Task: estimate the DFT (r2SCAN) result for InAg₃Sr₄ (Pmm2, #25).
Answer: Im ε_inter at ħω = 3 eV 4.6 and Im ε_inter at ħω = 5 eV 3.1

Task: estimate the hybrid DFT (HSE06) result for tetragonal YNbO4 (I41/a) (at 3 GPa).
Answer: volume per atom 12.0 Å^3/atom
When YNbO4 (C2/c) at ambient pressure is measured, the volume is 12.22 Å³/atom (diffraction).

Task: estimate the r2SCAN+rVV10 with HSE06 band edges result for Pd₃S(110) [Cmcm] on top of TiNb₃O₆(101̄1) [R3̄] (remark: this method failed a lab check: a barrier's change between two metals on one substrate).
Answer: n-SBH 0.95 eV and p-SBH 0.40 eV

Q: What does DFT (r2SCAN) give for Ba2Ir2ZnSn3 (Cm)?
A: The shear modulus μ is 26.6 GPa, the modulus of elasticity in tension is 69.7 GPa, the transverse contraction ratio is 0.31, the density ρ is 8.63 g/cm3, the bulk modulus B is 58.0 GPa and the elastic anisotropy (universal index) is 1.1.